Computed values

r2SCAN+SOC run on LaB2O4Cl [P-1], holes finished: highest power factor over relaxation time (300 K) = 12 ×10¹⁰ W/(m K² s), highest power factor over relaxation time (600 K) = 19 ×10¹⁰ W/(m K² s), highest power factor over relaxation time (900 K) = 22 ×10¹⁰ W/(m K² s)
DFT-r2SCAN run on TbPO4 [I4_1/amd, tetragonal] finished: energy of formation = -3.31 eV/atom; vs experiment: formation enthalpy = -1969 kJ/mol (powder, 298.15 K, oxide-melt solution calorimetry)
HSE06+SOC run on La2Ag2Ti3O10 [I4/mmm], electrons finished: Seebeck coefficient at 600 K (doping 1e+18 per cm³) = -525 μV/K, Seebeck coefficient at 600 K (doping 1e+19 per cm³) = -327 μV/K, Seebeck coefficient at 600 K (doping 1e+20 per cm³) = -133 μV/K, Seebeck coefficient at 600 K (doping 1e+21 per cm³) = -62 μV/K
DFT-HSE06 run on BiInS3 [Pnma], Sn on Bi's site finished: transition level above valence band (+1/-1) = 1.18 eV, transition level below conduction band (+1/-1) = 1.00 eV